When cobalt(III) oxyhydroxide (CoO(OH)) (Pna21) is calculated with r2SCAN+rVV10, the energy of formation is -1.3 eV per atom.
We ran LDA on SrMnCl4 (I41/a) (compare: mixture) and found that its calculated band gap in LDA is 2.30 eV.
When an ultrathin sheet of indium(II) sulfide (InS) is calculated with HSE, the calculated smallest direct gap is 2.914 eV.
When CeNi3In2 (P6/mmm) is calculated with GGA-PBE, the volume is 18 Å³ per atom.
When Zr2CoOs (Fm-3m) is calculated with r²SCAN, the density is 10.44 g/cm³, the energy above competing phases is -20 meV/atom, the cohesive energy is 6.55 eV/atom and the states at Fermi level is 0.38 per eV per atom.
We ran r²SCAN on RbPdPS4 (I4/mcm) and found that its electronic permittivity is 4.20.
We ran HSE on PbMgZn3Cl12 (P312) and found that its calculated band gap is 2.7 eV.
We ran PBE+D3(BJ) on Sn3S2Se4 (R3) (under 2 GPa) (remark: doubtful) and found that its mean electronic relative permittivity is 13.03 and its long-wavelength refractive index (mean over directions) is 3.610.
We ran r2SCAN+rVV10 on Mn2TiO6 (Pm) (remark: the magnetic order is undecided) and found that its net moment is 0.3 μB per atom.
We ran r²SCAN on copper trifluoride (CuF3) (Im-3) and found that its calculated band gap is 1.8 eV.
We ran bond-order (force field) on gallium monoarsenide (GaAs) (-2.4% [110] uniaxial strain) (remark: without LO-TO splitting) and found that its top optical phonon is 311 cm⁻¹. When unstrained GaAs (F-43m) is measured, the highest zone-centre phonon is 267.5 cm⁻¹ (zone-centre TO phonon).
When magnesium thioaluminate (MgAl2S4) (R-3m) is calculated with r2SCAN+rVV10 with independent particles and HSE06's gap, at long wavelengths, the long-wave birefringence by independent particles is 0.054 and the long-wave refractive index by independent particles is 2.17.